Computed values

According to DFT (PBEsol), the (11-20) surface of InScO3 [P3m1] (10.1 Å film) has a surface electron affinity χ of 2.6 eV.
At the DFT (PBEsol) level, the (100) surface of ZrGeO4 [C2/m] (16.9 Å film) shows a surface electron affinity χ of 3.4 eV.
According to DFT (PBEsol), an ultrathin sheet of zirconium disulphide has an electron affinity χ of 5.3 eV.
According to DFT (PBE), the (101) face of strontium iron arsenide [I4/mmm] (3.8 Å thick) (remark: doubtful) has a surface electron affinity χ of 4.2 eV.
According to DFT (PBEsol), the (11-20) face of ordered AlP0.5As0.5 [R3m] (5.9 Å thick) has a surface electron affinity χ of 5.2 eV.
According to DFT-LDA, an ultrathin sheet of PtPdS4 [P2/m] (2L) has a surface electron affinity χ of 5.5 eV.
According to HSE06 hybrid DFT, the (001) surface of BiSb [P2/m] (6.4 Å film) (remark: doubtful: the k-points may have missed a band edge, or a crossing of bands) has a surface electron affinity χ of 3.5 eV.
At the HSEsol level, the (001) face of ordered Hf0.75Ti0.25O2 [Immm] (10.0 Å thick) shows a surface electron affinity χ of 4.8 eV.
At the DFT (PBE) level, the (10-10) face of indium mononitride (6.2 Å thick) shows a surface electron affinity χ of 4.6 eV. As measured, InN (P63mc) has a surface electron affinity of 5.8 eV (approximate value).
According to DFT (PBEsol), the (110) face of zinc monoselenide (8.0 Å thick) has a surface electron affinity χ of 3.8 eV. Experiment gives the (110) surface of ZnSe (F-43m) a surface electron affinity of 4.12 eV ((110) face, photoemission ionisation energy minus band gap).
According to DFT (PBEsol), the (100) face of Al2BP3 [I-4m2] (3.6 Å thick) has a surface electron affinity χ of 4.0 eV.
According to DFT (PBE), the (010) surface of Cu2SnS3 [Cc] (11.4 Å film) has a surface electron affinity χ of 4.7 eV.
At the LAK level, the (11-20) face of Pb3S2Se [P-3m1] (8.4 Å thick) shows a surface electron affinity χ of 3.1 eV.
At the DFT (PBEsol) level, the (001) surface of MgTa2O6 [P42/mnm] (9.2 Å film) shows a surface electron affinity χ of 5.0 eV.
At the DFT-LDA level, the (10-10) face of wurtzite cadmium monoxide [P63mc] (15.7 Å thick) shows a surface electron affinity χ of 5.8 eV.
According to DFT-LDA, the (11-20) surface of PbCdTe2 [R-3m] (4.4 Å film) has a surface electron affinity χ of 4.2 eV.
At the DFT (PBEsol) level, the (11-20) face of scandium orthoaluminate [R3c] (5.1 Å thick) shows a surface electron affinity χ of 2.7 eV.
According to DFT (PBEsol), the (11-20) face of w-boron nitride [P63mc] (3.8 Å thick) has a surface electron affinity χ of 4.1 eV. In the lab, BN (cubic, F-43m) shows a surface electron affinity of -0.3 eV.
At the LDA+U level, the (100) face of ordered Zr0.5Ti0.5O2 [I-4m2] (7.8 Å thick) shows a surface electron affinity χ of 3.7 eV.
At the HSEsol level, the (10-10) face of Ga3ScAl2N6 [P31m] (14.5 Å thick) shows a surface electron affinity χ of 3.2 eV.
At the PBE0@PBE level, a sheet of Sn2BiSb3Te8 [Pm] (2 layers) shows a surface electron affinity χ of 4.0 eV.
At the HSE06 hybrid DFT level, a film, in (001) orientation, of titanium(IV) oxide (thickness: approx. 9 Å) shows an electron affinity χ of 3.5 eV.
According to HSE06@PBE, the (11-20) face of AlB2N3 [P3m1] (8.2 Å thick) has a surface electron affinity χ of 2.6 eV.
At the optB88-vdW level, the (11-20) face of TlBiSeTe [R3m] (6.6 Å thick) shows a surface electron affinity χ of 4.2 eV.
According to DFT (PBEsol), a film, in (110) orientation, of silver monochloride (about 10 Å thick, with copper in place of the outermost silver) has an electron affinity χ of 5.3 eV.
According to DFT (PBEsol), the (100) face of ordered MgSn0.5Si0.5N2 [I-4] (11.8 Å thick) has a surface electron affinity χ of 5.1 eV.